## AlB2-type CrB2 (P6/mmm)
LDA+SOC results
remark: doubtful: the run may have ended in a false, metastable or unconverged electronic or spin state
average DOS within approximately ±0.2 eV of the Fermi level: 1.156 states/eV per atom
⟨vF⟩: 2.735 10⁵ m/s
highest spin moment of any atom: 0.000 μ_B
lab value: ordered moment 0.5 μB (hexagonal C32 (AlB2-type), single crystal, for Cr, neutron scattering)

## MnZn3S2Te2 (R-3m, rhombohedral)
r2SCAN meta-GGA results
average DOS within approximately ±0.2 eV of the Fermi level: 0.202 states/eV per atom
electron spin polarization in an energy window around EF: 4.81 %
highest spin moment of any atom: 4.454 μ_B